Calculated properties

Formula & Symmetry & System & Method & Remark & Result & experiment \\
\hline
LaZn2 & P6/mmm, #191 & - & r2SCAN meta-GGA & - & average Bader volume per La atom 23.9 Å³; average Bader volume per Zn atom 22.3 Å³ & - \\
CaAg4Al2 & I4/mmm, #139 & - & r2SCAN meta-GGA & - & shortest Al–Al distance 2.72 Å; shortest Ag–Ag distance 2.76 Å; nearest-neighbour Ca–Ag distance 2.94 Å & - \\
V3CuN & Pm-3m, #221 & fixed Co3CuN cell & HSE06 hybrid DFT & - & wavenumber of the lowest-lying optical phonon at the Brillouin zone centre (negative if imaginary) 201.3 cm^-1 & - \\
PbZrO3 & Pba2 & - & r2SCAN meta-GGA & has imaginary modes & phonon ω_min (imaginary modes negative) -15 cm^-1; maximum phonon wavenumber 796 cm^-1; highest LO phonon frequency at Γ 777 cm^-1 & - \\
CeRu2Si2 & I4/mmm, #139 & - & r2SCAN meta-GGA & - & plasma energy 3.32 eV; RMS Fermi velocity 3.32 ×10⁵ m/s; product of resistivity and mean free path 17.8 ×10⁻¹⁶ Ω m²; minimum plasma frequency 2.68 eV; max. plasma freq. 4.32 eV; resistivity–mean free path product along the best axis 11.2 ×10⁻¹⁶ Ω m² & - \\
K2U2SnTe6 & C2/m, #12 & - & r2SCAN+rVV10 & - & DOS effective mass md* of the conduction band 8.6 mₑ; effective DOS Nc (T = 300 K) 6.4e+20 cm⁻³; energy offset of the next same-spin conduction band 0.00 eV; hole effective mass mh* 11 mₑ; hole DOS mass mdh 14 mₑ; valence band effective density of states Nv at 300 K 1.3e+21 cm⁻³ & - \\
HfTi2Zn2Al2 & Cm, #8 & Cm ordered phase, 70% dissimilar pairs & HSE06 hybrid DFT & - & density of states N(E) averaged over approximately EF ± 0.4 eV 0.541 states/eV per atom & - \\
Sc6MoBi2 & P-62m, #189 & - & r2SCAN meta-GGA & - & formation enthalpy -0.46 eV atom⁻¹ & - \\
ordered Ba0.5Sr0.5PdAs2 & Amm2, #38 & - & r2SCAN meta-GGA & - & perceptual lightness L* 74; a* coordinate in CIELAB color space 4; CIELAB yellow-blue coordinate b* 16; C* 16 & - \\
CrW3 & Immm, #71 & - & r2SCAN meta-GGA & - & mass per unit volume 16.80 g/cm^3; nearest-neighbor distance averaged over all atoms 2.664 Å; lattice parameter along the a axis 3.108 Å; b 4.400 Å; c-axis lattice parameter 8.725 Å; average distance from Cr to its 8 nearest neighbors 2.674 Å & - \\
LaCo2Ga2B & P4/mmm, #123 & - & r2SCAN meta-GGA & - & Co quadrupolar coupling constant CQ (absolute value) 28.0 MHz; highest-frequency Co NQR line 5.36 MHz; main component Vzz of the EFG tensor at Ga 1.82 ×10²¹ V/m²; asymmetry parameter η of the Ga EFG tensor 0.00; Ga quadrupolar coupling constant CQ (absolute value) 7.51 MHz; highest-frequency Ga NQR line 3.76 MHz & - \\
hexagonal YSi2 (11-20) on top of monoclinic BeP2 (110) & - & - & r2SCAN+rVV10 & - & shortest nearest-neighbour distance across the interface 2.30 Å; interfacial dipole -1.46 eV & - \\
B2 ScAg & Pm-3m & (110) surface, 9.6 Å film & DFT-LDA & - & work function Φ 3.26 eV & - \\
C10H10ClNO3 & P21, #4 & - & r2SCAN+rVV10 & - & DOS effective mass md* of the conduction band 5.7 mₑ; effective DOS Nc (T = 300 K) 3.4e+20 cm⁻³; splitting between the lowest and second-lowest conduction bands 0.00 eV; hole effective mass mh* 2.8 mₑ; hole DOS mass mdh 3.4 mₑ; valence band effective density of states Nv at 300 K 1.6e+20 cm⁻³ & - \\
Ag2CdSiS3Se & Cm & (010) surface, 3.9 Å film & HSE06 hybrid DFT & - & calculated minimum direct band gap 3.098 eV & - \\
a-(La2O3)0.439(HfO2)0.561 & - & - & r2SCAN+rVV10 & a learned potential made the glass; this method failed its lab check; its conductivities tend to be low & thermal conductivity at 100 K from Allen-Feldman theory 0.416 W m-1 K-1; thermal conductivity at 150 K from Allen-Feldman theory 0.549 W m-1 K-1; thermal conductivity at 200 K from Allen-Feldman theory 0.639 W m-1 K-1; thermal conductivity at 250 K from Allen-Feldman theory 0.700 W m-1 K-1; thermal conductivity at 400 K from Allen-Feldman theory 0.789 W m-1 K-1; thermal conductivity at 500 K from Allen-Feldman theory 0.814 W m-1 K-1 & - \\
Na3Mg2OsO6 & C2/m, #12 & - & r2SCAN meta-GGA & - & average volume per atom 10.7 A^3/atom & - \\
La/AlP (110) stack & - & - & r2SCAN meta-GGA & - & interfacial energy γ -2.48 J/m² & - \\
Ni8ZnGe2 & C2/m, #12 & - & r2SCAN meta-GGA & - & Ge quadrupolar coupling constant CQ (absolute value) 29.7 MHz; highest-frequency Ge NQR line 4.70 MHz & - \\
orthorhombic perovskite SrHfO3 & Pnma, #62 & Sr(i), at the allowed chemical potentials that minimize its formation energy & r2SCAN with HSE06 band edges & further charges may be stable & defect formation energy of the +2 charge state for EF at the valence band edge -3.38 eV; defect formation energy of the 0 charge state for EF at the valence band edge 7.89 eV & - \\
C17H14Cl2O3 & P-1 & - & r2SCAN+rVV10 & - & hole effective mass mh* at 11° from [100] 37 mₑ & - \\
full-Heusler FeCo2Ga & - & external pressure of 1.5 GPa & PBEsol+SOC & - & calculated bandgap 0.00 eV & FeCo2Ga (Fm-3m) at ambient pressure: band gap 0 eV (metallic, no gap) \\
rhombohedral BiAlO3 & R3c & Al on Bi's site & DD-RSH-CAM & further charges may be stable & (-/0) level relative to the valence band maximum 4.59 eV; (-/0) level's depth below the conduction band minimum 0.10 eV & - \\
TaNi2Cu & P4/mmm & - & EAM (force field) & - & wavenumber of the lowest-lying optical phonon at the Brillouin zone centre (negative if imaginary) 128.6 cm^-1 & - \\
Re4Al11 & P-1, #2 & neutral C(i), 30-site supercell & r2SCAN+D3(BJ)+SOC & - & density of states N(E) averaged over approximately EF ± 0.4 eV 0.264 states/eV per atom & - \\
CdZn2Te3 & Cc, #9 & free holes & HSE06 with spin–orbit coupling & - & (PF/τ)_max (300 K) 5.8 ×10¹⁰ W/(m K² s); (PF/τ)_max (600 K) 16 ×10¹⁰ W/(m K² s); (PF/τ)_max (900 K) 29 ×10¹⁰ W/(m K² s) & - \\
cubic ZnSe (110)/tetragonal Ga2AsP (100) [zincblende (110)] interface, coincidence cell 3 & - & - & HSE06 hybrid DFT & this method missed its lab check & valence band discontinuity ΔEv (positive if higher in ZnSe) -0.86 eV; conduction band discontinuity ΔEc (positive if higher in ZnSe) -0.28 eV & - \\
Mg2Pd6Cu & P42/mnm, #136 & - & r2SCAN meta-GGA & - & Cu quadrupolar coupling constant CQ (absolute value) 7.95 MHz; highest-frequency Cu NQR line 4.35 MHz & - \\
(C4H8O2S2)(C4H6O4) & P-1, #2 & - & r2SCAN+rVV10 & - & formation enthalpy -0.49 eV atom⁻¹ & - \\
K2ThI2Br4 & I4/mmm, #139 & - & r2SCAN+rVV10 & - & nearest-neighbour Th–Br distance 2.80 Å; nearest-neighbour Th–I distance 3.09 Å; nearest-neighbour K–I distance 3.85 Å & - \\
CdNiHf2O7 & Cmcm, #63 & - & r2SCAN meta-GGA & - & bulk elastic modulus 212 GPa & - \\
cubic Mg2Si & - & V(Si) & HSE06 hybrid DFT & further charges may be stable & (+/2+) level relative to the valence band maximum 0.52 eV; (+/2+) level's depth below the conduction band minimum 0.04 eV; (0/+) level relative to the valence band maximum 0.56 eV; (0/+) level's depth below the conduction band minimum 0.00 eV & - \\